Calculated properties

When bilayer NbCoTe4 is calculated with r²SCAN+rVV10, the normal stiffness is 55.5 GPa/nm, the interfacial shear stiffness is 20.0 GPa/nm and the interlayer gap measured between outermost atom centers is 2.917 angstrom.

We ran r²SCAN on Ba₂Ir₃RhSn₄ (P4̄m2, #115) and found that its mean net atomic charge of Ba from Bader analysis is 1.29 e, its mean net atomic charge of Rh from Bader analysis is -0.65 e, its mean net atomic charge of Ir from Bader analysis is -1.27 e and its mean net atomic charge of Sn from Bader analysis is 0.47 e.

We ran r²SCAN on AlO₆ScY₂ (P2₁/c, #14) and found that its rms displacement u_rms of Al along [100] at T = 298 K is 0.059 angstrom, its rms displacement u_rms of Al along [010] at T = 298 K is 0.059 angstrom, its Al c-axis RMS displacement at 298 K is 0.057 angstrom, its rms displacement u_rms of O along [100] at T = 298 K is 0.072 angstrom, its rms displacement u_rms of O along [010] at T = 298 K is 0.070 angstrom and its O c-axis RMS displacement at 298 K is 0.072 angstrom.

When CoZn13 (C2/m) is calculated with r²SCAN, the plasma energy is 5.02 eV, the vF,rms is 8.56 ×10⁵ m/s, the ρλ is 18.2 ×10⁻¹⁶ Ω m², the lowest Drude plasma frequency is 4.90 eV, the maximum plasma frequency is 5.12 eV and the ρλ along the most favorable axis is 17.0 ×10⁻¹⁶ Ω m².

We ran r²SCAN+rVV10 on AgCl₆RbSb (P312, #149) and found that its principal component of the electric field gradient at the antimony site is -0.197 ×10²¹ V/m², its (Vxx − Vyy)/Vzz at the Sb site is 0.00, its magnitude of CQ(Sb) is 2.58 MHz, its max. NQR freq. (Sb) is 0.775 MHz, its principal component of the electric field gradient at the chlorine site is 16.7 ×10²¹ V/m² and its (Vxx − Vyy)/Vzz at the Cl site is 0.32.

We ran HSE06+SOC on holes in BaAu2SnS4 (I222) and found that its S (300 K, doping 1e+18 cm⁻³) is 433 μV K⁻¹, its S (300 K, doping 1e+19 cm⁻³) is 238 μV K⁻¹ and its S (300 K, doping 1e+20 cm⁻³) is 79 μV K⁻¹.

We ran r²SCAN on La2Ir2Si (C2/c) and found that its La 5d projected DOS at the Fermi level (states/eV per La atom) is 0.69, its La 4f projected DOS at the Fermi level (states/eV per La atom) is 0.077, its Ir 5d projected DOS at the Fermi level (states/eV per Ir atom) is 0.31 and its Si 3p projected DOS at the Fermi level (states/eV per Si atom) is 0.37.

When ordered GaP₀.₂₅As₀.₇₅ (R3m, #160) is calculated with PET-MAD-S 1.6 (machine-learned potential), the volume per atom is 22.1 Å³/atom.

We ran PET-OMat-S (machine-learned potential) on InZr₅ (Cmmm, #65) and found that its GH is 27.83 GPa, its Hill-averaged Young's modulus is 75.27 GPa, its ν (Hill average) is 0.352, its longitudinal sound speed in the polycrystalline material is 4.202 km s⁻¹, its S-wave velocity of the polycrystalline material is 2.006 km s⁻¹ and its θD^el is 236.7 K.

When CrGeS₂ (R3̄m, #166) is calculated with r²SCAN (remark: not the ground state), the frequency of the lowest Γ-point optical mode (negative values denote imaginary frequencies) is 24.80 1/cm.

When Co₄NbTi₅ (P4/mmm, #123) is calculated with PET-OMat-S (machine-learned potential), the GH is 49.34 GPa, the Hill-averaged Young's modulus is 133.3 GPa, the C11 is 210.5 GPa, the C12 is 132.1 GPa, the C13 is 119.5 GPa and the C33 is 183.5 GPa.

We ran a hybrid's calculation of manganese's light (HSE06 ΔSCF on r²SCAN+U's structure, scaled to measurement) on MgZrO3 (R32) and found that its luminescence energy of divalent manganese is 1.792 eV.

We ran r²SCAN+rVV10 on C₁₂H₁₂N₄O₈P₂Zn₂ (P2₁/c, #14) and found that its mean net atomic charge of Zn from Bader analysis is 1.36 e, its mean net atomic charge of C from Bader analysis is 0.37 e, its mean net atomic charge of P from Bader analysis is 3.87 e, its mean net atomic charge of O from Bader analysis is -1.50 e, its mean net atomic charge of N from Bader analysis is -1.35 e and its mean net atomic charge of H from Bader analysis is 0.22 e.

We ran r²SCAN with HSE06 band edges on silicon at the phosphorus position (Si_P) in MgP₂ (P4₃2₁2, #96) (Wyckoff site 8b, x = 0.2, y = 0.72, z = 0.44) and found that its emission bandwidth at 300 K for hole capture by a center of charge -1 is 0.27 eV.

When In7GaP2As6 (Pmm2) (+1% biaxial strain in the (001) plane) is calculated with r²SCAN, the lattice parameter a is 4.286 angstrom, the unit-cell edge length b is 8.577 angstrom, the c-axis lattice parameter is 11.88 angstrom, the ρ_calc is 5.267 g/cc, the average nearest-neighbor distance is 2.566 angstrom and the d_min(As–first shell) is 2.486 angstrom.

When Ba₃In₂Sn₂ (Immm, #71) is calculated with r²SCAN, the hyperbolic spectral bandwidth Δ(ħω) is 0.26 eV and the average interband ε₂ between 800 and 2500 nm is 11.

When Ni₂Pd₅Pt₂ (C2/m, #12) is calculated with r²SCAN+SOC, the MAE per unit volume is 1.23 MJ/m³, the magnetocrystalline anisotropy energy is 0.49 meV per magnetic atom, the anisotropy field is 7.8 T, the hardness parameter κ is 3.14, the theoretical (BH)_max is 31 kJ/m³ and the spin part of the magnetisation is 0.40 T.

When CaAl2O4 (P63) is calculated with r²SCAN, the calculated minimum direct energy gap is 4.97 eV.

We ran r²SCAN on a (110)-oriented Cu₅ScY₄ surface (P4/mmm, #123) (film thickness 4.8 Å) and found that its work function is 3.25 eV.

When Ba2BiFeS5 (Pnma) is calculated with BLYP (remark: in its own antiferromagnetic order), the net spin moment is 0.00 μB/atom.

When Al₂Cu₃Pd₃ (Pmmm, #47) is calculated with r²SCAN, the elastic modulus c11 is 234 GPa, the elastic modulus c12 is 135 GPa, the elastic modulus c13 is 150 GPa, the elastic modulus c22 is 232 GPa, the elastic modulus c23 is 144 GPa and the elastic modulus c33 is 203 GPa.

When F₆O₄SnZr₃ (Fm3̄m, #225) is calculated with r²SCAN, the convex hull distance ΔE_hull is 0.0 meV atom⁻¹, the cohesive energy is 6.23 eV per atom, the ρ_calc is 5.82 g/cc and the E_form (SOC) is -3.583 eV per atom.

We ran PBE0 on a nitrogen–vacancy defect pair (N_O–V_Mg) in MgO (magnesium oxide) (remark: N_O–v_Mg(+5) may not be converged; N_O–v_Mg can rearrange into a lower defect; N_O(+4) may not be converged) and found that its binding energy of the complex ((N_O–V_Mg)⁺⁵ from N_O⁺⁴ + V_Mg⁺¹, positive means attraction) is 5.39 eV.

When ordered KTe₀.₅S₁.₅ (Cc, #9) is calculated with PET-OMAD-S (machine-learned potential), the formation enthalpy is -0.72 eV per atom.

When AlSb₀.₅₆₂₅P₀.₄₃₇₅/GaAs, (001) orientation, at the in-plane lattice constant of GaAs is calculated with HSE06+SOC, the calculated energy gap of AlSb0.5625P0.4375 is 1.027 eV and the calculated energy gap of GaAs is 1.304 eV.

When Ga₃N₅Sr₃ (P1̄, #2) (T = 300 K) is calculated with r²SCAN, the phonon thermal conductivity is 3.7 W/(m·K), the κ_lat without phonon-isotope scattering is 3.7 W/(m·K), the κph with boundary scattering for 100 nm grains is 2.3 W/(m·K), the phononic thermal diffusivity is 1.7 mm²/s, the CV is 2.20 MJ/(m³ K) and the anharmonic phonon line width in % of frequency (heat-capacity-weighted average) is 2.0.

We ran r²SCAN on BiEu₂InO₇ (Imma, #74) and found that its convex hull distance ΔE_hull is 0.0 meV atom⁻¹, its cohesive energy is 4.85 eV per atom, its ρ_calc is 8.04 g/cc and its E_form (SOC) is -2.190 eV per atom.

When LaWN3 (R3c) (at 600 K) is calculated with r²SCAN, the a-axis phonon thermal conductivity κph is 4.2 W/(m·K), the κph ∥ b is 4.2 W/(m·K) and the κL along c is 3.6 W/(m·K).

We ran r²SCAN+rVV10 with HSE06 band edges on antifluorite Na₂Te(111)/fluorite CaF₂(111) and found that its VBO (Na₂Te − CaF₂) is 5.35 eV and its CBO (Na₂Te − CaF₂) is -1.43 eV.

When AsBa₂BiMg (Cmc2₁, #36) is calculated with r²SCAN+rVV10, the energy spacing of the two uppermost valence bands is 0.37 eV.

We ran r²SCAN on Cs4RbCd3F12 (Im-3m) and found that its plasma energy is 0.56 eV, its vF,rms is 1.13 ×10⁵ m/s, its ρλ is 202 ×10⁻¹⁶ Ω m² and its spin polarization P of the electric current is -99 %.

When AgCl₂SSb (Cmcm, #63) is calculated with HSE, the calculated bandgap energy is 1.71 eV.